Simulation summary

Crystal, Space group, System, Method, Remark, Result, observed
YCo2Sb2, I4/mmm, -, r²SCAN, -, "L* value 73; a* -2; CIELAB b* (+ yellow, − blue) 3; chroma C* 3", -
As2 P6 Sr5, C2/m, conduction-band electrons, HSE06+SOC, -, thermopower S with 1e+18 carriers/cm³ at 600 K -624 μV K⁻¹; thermopower S with 1e+19 carriers/cm³ at 600 K -429 μV K⁻¹; thermopower S with 1e+20 carriers/cm³ at 600 K -249 μV K⁻¹; thermopower S with 1e+21 carriers/cm³ at 600 K -87 μV K⁻¹, -
Cu3 Ni3 Pt2, Pmmm, -, r2SCAN+SOC, -, magnetocrystalline anisotropy energy per unit volume 0.56 MJ/m³; magnetocrystalline anisotropy energy 0.11 meV per magnetic atom; magnetic anisotropy field HK 4.3 T; hardness parameter κ 2.57; upper bound on (BH)_max 21 kJ/m³; spin magnetisation 0.33 T, -
Al2IrO5, P-1, -, r²SCAN, -, enthalpy of formation -2.24 eV atom⁻¹, -
La3 Pd20 Si6, Fm-3m, -, r²SCAN, -, average QTAIM charge of La 1.62 e; average QTAIM charge of Pd -0.47 e; average QTAIM charge of Si 0.77 e, -
Cs2 Np2 O7, C2/m, -, r2SCAN+U, -, theoretical bandgap 1.76 eV, -
CoHfCl6, C2/c, -, r2SCAN+U+rVV10, -, dNN(Co–Cl) 2.45 Å; dNN(Hf–Cl) 2.45 Å, -
strontium zinc tungstate, Fm-3m, conduction-band electrons, r2SCAN+SOC, -, thermopower S with 1e+18 carriers/cm³ at 300 K -728 μV K⁻¹; thermopower S with 1e+19 carriers/cm³ at 300 K -530 μV K⁻¹; thermopower S with 1e+20 carriers/cm³ at 300 K -334 μV K⁻¹; thermopower S with 1e+21 carriers/cm³ at 300 K -155 μV K⁻¹, -
a-As7S69Se24, -, -, r2SCAN+rVV10, a learned potential made the glass, density 2.72 g/cm^3, -
LaPd2Ge2, I4/mmm, -, r²SCAN, -, max. phonon frequency 225 cm⁻¹; phonon band center 125 cm⁻¹; TD derived from the average phonon frequency 240 K; largest gap in the phonon spectrum 25 cm⁻¹; zero-point energy 23.2 meV per atom; mass-specific isochoric heat capacity at 298 K 0.242 J g⁻¹ K⁻¹, "Debye temperature = 283 K (ThCr2Si2-type tetragonal, calorimetric, heat capacity)"
Ca3 Ga4 Mg7, C2/m, -, r²SCAN, -, elastic stiffness C44 42.8 GPa; elastic stiffness C55 15.8 GPa; elastic stiffness C66 35.2 GPa; elastic stiffness C15 -9.4 GPa; elastic stiffness C25 2.9 GPa; elastic stiffness C35 2.4 GPa, -
As1 Ba1 Ir2 P1, I4mm, -, r²SCAN, -, compression modulus 101 GPa, -
potassium carbide, I41/acd, -, "the study of doping limits (r2SCAN, against HSE06's band edges)", -, n-type doping limit (E_CBM − EF) 0.13 eV, -
La2RuIn8, P4/mmm, -, r²SCAN, -, enthalpy of formation -0.49 eV atom⁻¹, -
CsLa2AgS4, Cmcm, -, r2SCAN+rVV10, -, theoretical bandgap 1.80 eV, -
MnAl, Pm-3m, "(110) surface, 14.4 Å film", optB86b-vdW, -, magnetization M 1.25 μ_B/atom, -